Calculated properties

compound  space group  system  theory  volume [Å³/atom]  experimental value
Ir₃Se₈  #148  -  DFT-r2SCAN  19.8  -
YPt₂Al₂  #139  -  DFT-PBEsol  18.2  -
KCu₄As₂  #166  -  DFT-PBE  18.5  -
LuBr₃ (lutetium bromide)  #194  -  r2SCAN+rVV10  36.5  -
InAlN2  R3m  -  DFT-PBEsol  12.9  -
Ni₃Si (trinickel silicide)  #221  -  DFT (LDA)  10.1  -
MnFe₂O₄ (manganese ferrite)  #2  -  r2SCAN+U  10.9  MnFe2O4 (Fd-3m): volume = 10.96 Å³/atom (diffraction)
ordered Sr₀.₅Ca₀.₅ClF  #99  -  r2SCAN+rVV10  18.1  -
ordered In₀.₂₅Ga₀.₂₅Al₀.₅N  #121  -  DFT-PBEsol  11.8  -
SeOBr₂ (selenium oxybromide)  #15  -  r2SCAN+D4  27.8  -
ilmenite-type magnesium metagermanate  -  under 12 GPa  DFT-PBEsol  9.2  MgGeO3 (R-3) at ambient pressure: volume = 9.67 Å³/atom (diffraction)
vacancy-ordered double perovskite cesium tellurium bromide  -  -  r2SCAN+rVV10  35.6  volume = 35.71 Å³/atom (diffraction)